formula; symmetry; case; method; volume [Å³ per atom]; experiment
Cu₂MgCl₄; I4̄2m; -; MACE-MPA-0 (machine-learned potential); 24.2; -
SbNO; I2₁2₁2₁; -1.5% uniaxial strain along [001]; PBEsol; 19.9; -
Ca₂TeF₂; P3̄m1; -1% biaxial strain in the (11-20) plane; r2SCAN+SOC; 20.6; -
HfZr₁₂In₃; P4/mmm; -; r2SCAN; 22.6; -
Ba₃NiRuOsO₉; P3̄m1; -; r2SCAN; 13.5; -
W₃Rh₂Pt; P3m1; -; LDA; 14.6; -
Zn₆Ga₂Al; C2/m; -; r2SCAN; 16.4; -
CuNO₃; R3̄c; -; MACE-MPA-0+D3(BJ) (machine-learned potential); 10.3; -
Sb2Te; P-3m1; -; rev-vdW-DF2; 30.7; -
KMnAlO₄; P2/m; -; r2SCAN+U; 12.6; -
ThPd3; R-3m; -; r2SCAN; 18.5; -
Nb₆VAl; Pm3̄; -; r2SCAN; 17.3; -
CoSiF₆·6H₂O; P1̄; -; r2SCAN+U+rVV10; 8.7; CoSiH12O6F6 (R-3): volume 9.44 Å³/atom (diffraction)
r-BS; R3̄m; -; r2SCAN+rVV10; 13.7; -
Rb₂AcPuO₆; Fm3̄m; -; r2SCAN; 17.9; -
La₄GeSeS₂; P2/m; -; r2SCAN+rVV10; 27.4; -
Heusler TiRu2Al; Fm-3m; -; LDA; 13.4; -
Ag₃NbSe₄; P4̄3m; -; r2SCAN; 29.8; -
ErCo9Si2; I41/amd; -; r2SCAN; 12.1; -
Ca2Pm3Tl4; P-3m1; -; r2SCAN; 29.7; -
Y₄Rh₃Ga₁₆; P4/mmm; -; r2SCAN; 17.9; -
In₂CrTe₆; P2₁/c; -; r2SCAN+rVV10; 31.3; -
Mo₂Al; I4/mmm; -; r2SCAN-L; 15.5; -
CuHg₂AlSe₄; I4̄2m; -; r2SCAN; 25.3; -